At the HSE06 level, SrBeB₂C (No. 62) shows a calculated energy band gap of 0.1 eV.
According to PBEsol, half-Heusler TiCoAs (F-43m) (remark: doubtful) has a hole effective mass (harmonic mean over directions) of 1.349 m0.
At the PBEsol level, CuZnO2 (P-4m2) (+3% biaxial strain in the (001) plane) shows a calculated energy band gap of 0.0 eV.
According to r2SCAN+rVV10, AlAsO3 (R-3) has an E_exf per unit area of 15.6 meV/Å².
At the r2SCAN level, Cs₂CuS₂ (No. 139) shows an average volume per atom of 40 Å^3/atom.
At the r2SCAN+D4 level, chalcopyrite ZnSiAs2 (I-42d) shows a calculated energy band gap of 1.4 eV. Experiment gives it a band gap of 1.7 eV (chalcopyrite, 300 K, direct).
At the LDA level, NbWMo₂ (No. 225) shows a formation enthalpy of -0.1 eV atom⁻¹.
According to r2SCAN, zinc-blende gallium monophosphide (No. 216) (-2.25% (001) biaxial strain, out-of-plane dimension fixed) has a hole effective mass (harmonic mean over directions) of 0.235 m0, a strain energy of 14.25 meV per atom and a ⟨σ∥⟩ (tension positive) of -5.179 GPa. In experiments on unstrained GaP (F-43m), the hole mass is 0.5 m_e (mean value).
At the r2SCAN+U level, NiAuF₅ (No. 123) shows a maximum local moment m_max of 1.69 Bohr magnetons, a volume magnetization μ0M of 0.00 T and a min(E_non-FM) − EFM of -23 meV per magnetic atom.
According to PET-OMAD-S (machine-learned potential), YHg (No. 221) has an average volume per atom of 25 Å^3/atom. In experiments on it, the volume is 24.92 Å³/atom (diffraction).
According to PET-OMAD-S (machine-learned potential), Ba₃Pb₇Ge₂ (No. 12) has a formation enthalpy of -0.4 eV atom⁻¹.
At the r2SCAN+rVV10 level, nickeline (nickel monoarsenide) (No. 194) shows a calculated energy band gap of 0.0 eV. Experiment gives it a band gap of 0 eV (niccolite, metallic, no gap).
At the r2SCAN+rVV10 level, Mn₂CrHf₂N₅ (No. 36) shows a calculated energy band gap of 0.6 eV.
According to r2SCANh, CaBeS2 (I-42d) has a calculated energy band gap of 3.8 eV.
At the HSE06 level, CsSrBiCl6 (P312) shows a calculated energy band gap of 5.1 eV.
At the r2SCAN level, PtAgCu₂ (No. 119) shows a bulk modulus B of 166 GPa.
At the PBEsol level, AlB2-type yttrium disilicide shows a DOS near EF (about ±0.2 eV) of 0.619 states/eV per atom and a mean Fermi velocity ⟨vF⟩ of 6.532 10⁵ m/s.
At the r2SCAN level, LaTh₃N₅ (No. 160) shows a net spin moment of 0.0 Bohr magnetons per atom.
According to r2SCAN, NbO2F (P3m1) has a volumetric mass density of 3.65 g/cm3 and an E_coh of 6.29 eV atom⁻¹. Experimentally, NbO2F (cubic, Pm-3m) has a density of 4 g/cm³ (298 K).
At the r2SCAN level, Ba₂Pb(PO₄)₂ (No. 166) shows an average volume per atom of 14 Å^3/atom.
At the PBEsol level, Zn₃GaAlO₆ (No. 160) (+3% [0001] uniaxial strain, lateral dimensions fixed) shows a hole effective mass (harmonic mean over directions) of 1.032 m0, a strain energy of 8.372 meV per atom and a longitudinal stress in uniaxial tension (+) or compression (−) of 8.418 GPa.
At the r2SCAN level, Cu3Au-type Pt₃Zn shows an average volume per atom of 15 Å^3/atom. In the lab, Pt3Zn (Pm-3m) shows a volume of 14.75 Å³/atom (diffraction).
According to r2SCAN+rVV10, RbB₂F₇ (No. 5) has an average volume per atom of 14 Å^3/atom.
At the PBE level, Sr₄Cu₁₃ (No. 166) shows a volumetric mass density of 5.53 g/cm3, an E_coh of 3.08 eV atom⁻¹ and a density of states at the Fermi level of 0.45 per eV per atom.
According to PBE, ScCrHfO₅ (No. 9) has a maximum local moment m_max of 2.25 Bohr magnetons, a volume magnetization μ0M of 0.00 T and a min(E_non-FM) − EFM of -8.8 meV per magnetic atom.
According to PBE, stannous metaphosphate (SnP₂O₆) (No. 5) has a volumetric mass density of 1.87 g/cm3, an energy relative to the most stable decomposition products of 21 meV per atom and an E_coh of 5.15 eV atom⁻¹. In the lab, SnP2O6 (amorphous) shows a density of 3.38 g/cm³ (296 K).
At the PBEsol level, CoZnTe₂ (No. 164) shows a bulk modulus B of 90 GPa.
At the rigid-ion Morse (force field) level, Li2O (Fm-3m) (+0.75% shear strain between [001] and [110]) shows a lowest optical-branch frequency at the BZ center (negative for an imaginary mode) of 485.6 cm⁻¹.
According to PBEsol, PtCu₄Zn₂ (No. 71) (wavelength: 800, thickness: 10) has a plasma energy (minimum over polarisation directions) of 7.05 eV, an intermediate-to-maximum principal plasma frequency ratio of 0.92, a reflectance at 800 nm of 84 %, a quasi-static Q_LSPR (−ε1/ε2) at 800 nm of 2.13, a CIELAB lightness of 84 and an a* value of 0.00.
According to r2SCAN, SrCa2H4Te (P3m1) has an average volume per atom of 19 Å^3/atom.
At the PBEsol level, LiAlSiS₄ (No. 82) shows a net spin moment of 0.0 Bohr magnetons per atom.
According to AM05, elemental rubidium (Rb) (No. 139) (remark: doubtful) has a calculated energy band gap of 0.0 eV. As measured, Rb (Im-3m) has a band gap of 0 eV (a metal, no gap).